DFT results

1. orthorhombic yttrium silicide Y2Si (space group Pnma, #62): r²SCAN calculated electronic band gap 0.00 eV
2. tetragonal Ga2Te5 (digallium pentatelluride) (space group I4/m, #87): r2SCAN+rVV10 electron density-of-states effective mass 0.56 m0, conduction band effective density of states Nc at 300 K 1.1e+19 per cm³, splitting between the lowest and second-lowest conduction bands 0.58 eV, hole effective mass 0.49 m0, mdh* 2.5 m0, hole effective density of states (Nv) at 300 K 1e+20 per cm³
3. Rb4Bi3UTe8 (space group R-3m): r2SCAN+rVV10 net magnetic moment μ 0.00 Bohr magnetons per atom
4. monoclinic C2H6O6S2Zn (space group Cc, #9): r2SCAN+rVV10 average volume per atom 10.1 Å^3/atom; vs observed: volume 10.58 Å³/atom (295 K, diffraction)
5. cubic intermetallic ZrCu2Zn20 (space group Fd-3m, #227): r²SCAN C11 152 GPa, C12 82.2 GPa, C44 57.6 GPa
6. CuNi2Fe3(PO4)6 (space group R3): r2SCAN+U Cu 3d projected DOS at the Fermi level (states/eV per Cu atom) 0.12, Ni 3d projected DOS at the Fermi level (states/eV per Ni atom) 0.10, Fe 3d projected DOS at the Fermi level (states/eV per Fe atom) 0.27, P 3p projected DOS at the Fermi level (states/eV per P atom) 0.007, O 2p projected DOS at the Fermi level (states/eV per O atom) 0.50
7. monoclinic strontium zirconium tantalum oxide Sr2ZrTaO6 (space group C2/m, #12): r²SCAN interband part of Im ε(ω) at a photon energy of 0.5 eV 0.33, interband part of Im ε(ω) at a photon energy of 0.75 eV 0.09, interband part of Im ε(ω) at a photon energy of 1 eV 0.04, interband part of Im ε(ω) at a photon energy of 1.25 eV 0.03, interband part of Im ε(ω) at a photon energy of 1.5 eV 0.02, interband part of Im ε(ω) at a photon energy of 2 eV 0.33
8. trigonal B8C3Sc2Ti5 (space group P-3m1, #164): r2SCAN+rVV10 ρ 4.38 g/cm3, energy relative to competing phases 3 meV atom⁻¹, cohesive energy (E_coh) 6.94 eV/atom, DOS at the Fermi level 0.20 per eV per atom
9. monoclinic yttrium tantalum selenide YTa7Se4 (space group C2/m, #12), close pair: r²SCAN (remark: doubtful: it includes the strain energy of another functional's geometry) pair binding energy (negative = bound) -0.261 eV
10. monoclinic palladium chromium oxide PdCrO4 (space group C2/c, #15): r²SCAN Pd 4d electron count per atom (filled states) 8.3, palladium 4d band centre (filled states only, valence band top at zero) -1.90 eV, Cr 3d electron count per atom (filled states) 3.9, chromium 3d band centre (filled states only, valence band top at zero) -4.55 eV, O 2p electron count per atom (filled states) 4.7, oxygen 2p band centre (filled states only, valence band top at zero) -3.61 eV
11. CaTiSiO5 (space group C2/c): r²SCAN highest polar longitudinal optical phonon frequency 1009 cm^-1
12. fcc Cu(110) on top of tetragonal CdGeAs2(110), fit 2: r2SCAN+rVV10 shortest interatomic distance across the interface 2.31 Å, interfacial dipole shift -0.116 eV
13. orthorhombic manganese rhodium oxide MnRhO4 (space group Cmmm, #65): r2SCAN+U Mn 3d electron count per atom (filled states) 4.8, band center ε_3d − EF of occupied Mn states -4.96 eV, Rh 4d electron count per atom (filled states) 6.9, band center ε_4d − EF of occupied Rh states -3.65 eV, O 2p electron count per atom (filled states) 4.9, band center ε_2p − EF of occupied O states -4.27 eV
14. triclinic K4P2S8Zn (space group P-1, #2): HSE06 calculated smallest valence-to-conduction band separation at the same k-point 3.66 eV, calculated band-gap energy (incl. SOC) 3.52 eV
15. Na2PbRh2O6 (space group C2/m): r²SCAN electric field gradient Vzz at Na 0.83 ×10²¹ V/m², quadrupole asymmetry parameter for sodium 0.92, modulus of the sodium nuclear quadrupole coupling e²Qq/h 2.09 MHz, highest nuclear quadrupole resonance frequency of sodium 1.18 MHz, electric field gradient Vzz at Pb 25.3 ×10²¹ V/m², quadrupole asymmetry parameter for lead 0.21
16. triclinic C18H20N4O8 (space group P-1, #2): HSE06 calculated smallest valence-to-conduction band separation at the same k-point 3.23 eV, calculated band-gap energy (incl. SOC) 3.20 eV
17. tetragonal barium lutetium oxide Ba2LuO4 (space group I4/mmm, #139), (1 0 3) facet, top layer half a layer of O, then Ba: r²SCAN surface energy per unit area 0.61 J/m^2
18. monoclinic scandium tungsten oxide ScW4O12 (space group C2/m, #12): r2SCAN+U C44 54.5 GPa, C55 205 GPa, C66 54.5 GPa, C15 -26.9 GPa, C25 63.3 GPa
19. orthorhombic barium gold tin selenide BaAu2SnSe4 (space group I222, #23), at 300 K: r2SCAN+rVV10 median speed of heat-carrying phonons along the highest-κ direction 0.93 km/s, median lifetime of heat-carrying phonons along the direction of highest thermal conductivity 10 ps
20. LaRhCu2 (space group Pmmn): r²SCAN calculated electronic band gap 0.00 eV
21. Ti3GaC (space group Cmcm): r²SCAN free-carrier plasma frequency 3.80 eV, root mean square (RMS) electron velocity on the Fermi surface 3.50 ×10⁵ m/s, electrical resistivity times electron MFP 12.4 ×10⁻¹⁶ Ω m², plasma frequency along the direction where it is lowest 2.34 eV, maximum plasma energy ħω_p 5.25 eV, product of bulk resistivity and mean free path (ρ0λ) along the optimal axis 6.79 ×10⁻¹⁶ Ω m²
22. rhombohedral lanthanum yttrium oxide La3YO6 (space group R-3, #148), Zr-for-La substitution (Zr_La): r2SCAN with HSE06 band edges (+/0) charge transition level above the VBM 4.94 eV, (+/0) charge transition level below the CBM 0.45 eV
23. triclinic C6H16Cl2P2Sn (space group P-1, #2): r2SCAN+rVV10 bulk/shear modulus ratio 2.11, longitudinal sound velocity 3.29 km/s, transverse wave speed cT 1.77 km/s, mean acoustic wave velocity 1.98 km/s, Debye temp. 266 K, minimum lattice thermal conductivity 0.78 W/m-K
24. tetragonal yttrium manganese platinum arsenide Y2MnPt4As3 (space group P-4m2, #115): r²SCAN (remark: doubtful: it includes the strain energy of another functional's geometry) ΔHf -0.91 eV/atom
25. monoclinic BaO9S3 (space group P21, #4): r²SCAN C46 2.9 GPa
26. Li3Pm2DySe6 (space group C2/m): r²SCAN Li–Se nearest-neighbor distance 2.83 Å, Dy–Se nearest-neighbor distance 2.86 Å, Pm–Se nearest-neighbor distance 2.93 Å
27. fluorite calcium fluoride, -0.75% uniaxial strain along [111]: HSE06 calculated minimum direct energy gap 9.686 eV; vs observed: unstrained CaF2 (Fm-3m): smallest direct gap 12.1 eV (far-UV reflectance)
28. CeBr2Cl (space group P21/m): r2SCAN+U effective mass of electrons along the crystallographic b axis 29 m0
29. RaAc2PtO5 (space group P4/mbm): HSE06 calculated smallest valence-to-conduction band separation at the same k-point 4.05 eV, calculated band-gap energy (incl. SOC) 3.52 eV, calculated spin-orbit-corrected direct band-gap energy 3.75 eV
30. orthorhombic cadmium zinc iodide CdZn2I6 (space group Fdd2, #43), temperature: 300: r2SCAN+rVV10 largest principal value of the r2SCAN BTE lattice thermal conductivity tensor at 300 K 0.26 W/m-K, average lattice thermal conductivity κL at 300 K without isotope scattering (Boltzmann transport equation, r2SCAN) 0.20 W/m-K, four-phonon scattering fraction for heat-carrying modes at 300 K from the Boltzmann transport equation with r2SCAN 33.4 %, phonon mean free path at 50% cumulative lattice thermal conductivity at 300 K (BTE, r2SCAN) 2.6 nm, lattice thermal conductivity along the a axis at 300 K from the Boltzmann transport equation with r2SCAN 0.26 W/m-K, lattice thermal cond. κ_latt ∥ b (T = 300 K, r2SCAN, Boltzmann eq.) 0.19 W/m-K
31. orthorhombic intermetallic Ti3Co5 (space group Cmmm, #65): r²SCAN Ti–Co nearest-neighbor distance 2.47 Å, dNN(Co–Co) 2.53 Å
32. amorphous La2O3, N on O's site, mean over sites, Fermi level at the valence band's top, against N2 molecules and O2 molecules: r²SCAN (remark: the same calculation in HSE06 failed its lab check; a learned potential made the glass) defect formation enthalpy in charge state +1 3.76 eV, defect formation enthalpy in charge state 0 5.47 eV, defect formation enthalpy in charge state -1 6.78 eV